Calculated properties

[HSEsol] rock-salt HfN [Fm-3m, No. 225]: incompressibility = 303 GPa; vs measured: bulk modulus = 306 GPa (rock salt)
[r2SCAN+rVV10] elpasolite Cs2NaLaCl6 [Fm-3m, No. 225]: E above hull = 17 meV per atom, E_coh = 4.01 eV per atom, density = 3.29 g cm⁻³; vs measured: Cs2NaLaCl6 (elpasolite, Fm-3m): density = 3.26 g/cm³ (single crystal, Ce-doped)
[r2SCAN+U] VSb3(PO4)6 [P1]: magnetic moment at the V site = 1.54 Bohr magnetons
[HSE06] α-Al2O3 [R-3c], N on O's site next to Zr on Al's site: complex binding energy (positive if bound) for Fermi level in the middle of the gap = 0.94 eV, complex binding energy (positive if bound) for Fermi level at the conduction band minimum = -0.55 eV, complex binding energy (positive if bound) for neutral defects = 4.14 eV
[r2SCAN] Hf4IrPt3 [Pmm2, No. 25]: intensity reflection coefficient at 450 nm = 47 %, intensity reflection coefficient at 550 nm = 49 %, intensity reflection coefficient at 633 nm = 51 %, intensity reflection coefficient at 650 nm = 51 %
[TASK] Ni2CuIn2 [P3m1, No. 156]: density of electronic states g(E) within roughly 0.2 eV on either side of the Fermi level = 0.525 states/eV per atom
[HSE06] Cu6AgAuZn4 [I4/mmm, No. 139] (remark: doubtful: it includes the strain energy of another functional's geometry): enthalpy of formation = -0.08 eV per atom
[r2SCAN+rVV10] Mn3Sn [P63/mmc]: mean atomic volume = 16.3 Å^3/atom; vs measured: volume = 15.77 Å³/atom (diffraction)
[rVV10] delta-YH2: enthalpy of formation = -0.75 eV per atom; vs measured: formation enthalpy = -226 kJ/mol (from hydrogen-saturated metal and H2 gas, van't Hoff plot)
[r2SCAN shifted to the HSE06 gap with spin–orbit coupling] PbBiBS4 [P2_1, No. 4]: index of refraction at 589 nm for light polarized perpendicular to the ab-plane = 3.02, refractive index for 589 nm light polarised parallel to the a-axis = 3.22, n_b(589 nm) = 3.66
[r2SCAN+rVV10] ZrSnPo [P4/nmm, No. 129]: electric field gradient V_zz at Zr = -5.18 ×10²¹ V/m², EFG asymmetry parameter η at the Zr site = 0.00, absolute value of eQV_zz/h at the zirconium nucleus = 22.0 MHz, highest NQR transition frequency for Zr = 6.61 MHz, electric field gradient V_zz at Sn = -19.8 ×10²¹ V/m², EFG asymmetry parameter η at the Sn site = 0.00
[r2SCAN+U] Mn3Sb(PO4)4 [Cm, No. 8]: NN P–O separation = 1.50 Å, NN Mn–O separation = 1.87 Å, NN Sb–O separation = 1.95 Å
[AM05] C54 TiGe2 [Fddd]: mean atomic volume = 15.6 Å^3/atom; vs measured: volume = 15.97 Å³/atom (diffraction)
[r2SCAN] AgPd3O6 [Cmmm]: incompressibility = 196 GPa
[r2SCAN] Sc8BiSb2 [C2/m]: DOS at E_F with SOC = 0.59 per eV per atom
[r2SCAN+SOC] NaTlCdS2 [C2/m, No. 12]: mean atomic volume = 26.1 Å^3/atom
[r2SCAN] HoCd4 [Imma, No. 74]: mean atomic volume = 22.9 Å^3/atom
[r2SCAN] Ra2ScOsO6 [Fm-3m]: E above hull = 0.0 meV per atom, E_coh = 5.90 eV per atom, density = 9.24 g cm⁻³, DFT+SOC formation energy = -2.687 eV per atom
[r2SCAN+rVV10] R-3m Bi2GeTe4(0001) on Fm-3m Li2O(111): work of separation per unit area = 0.29 J m⁻², shortest interfacial contact distance = 2.88 Å, interface dipole potential = 0.52 eV
[r2SCAN] Cr2MnRuN [Amm2]: average partial charge on chromium by Bader partitioning = 0.92 e, average partial charge on manganese by Bader partitioning = 0.82 e, average partial charge on ruthenium by Bader partitioning = -1.01 e, average partial charge on nitrogen by Bader partitioning = -1.66 e
[HSE06 with spin–orbit coupling] RbCu3S2 [C2/m, No. 12]: intrinsic σ/τ along the most conductive axis at 900 K = 0.00078 ×10¹⁸ per Ω m s, undoped σ/τ along the second-best conducting axis at 900 K = 0.00051 ×10¹⁸ per Ω m s, smallest principal value of intrinsic σ/τ at 900 K = 0.00041 ×10¹⁸ per Ω m s
[r2SCAN] α-NaFeO2-type SrHfN2 [R-3m, No. 166]: energy separation between the two highest valence bands = 0.00 eV
[PET-OMat-S (machine-learned potential)] Ca2VNi2 [C2/m]: Θ_D (elastic) = 316.3 K
[PBE0-1/3] alpha-PbO [P4/nmm, No. 129], ε_[110] = -2%, uniaxial: computed minimum direct energy gap = 4.404 eV; vs measured: unstrained PbO (P4/nmm): smallest direct gap = 2.84 eV (300 K, optical absorption)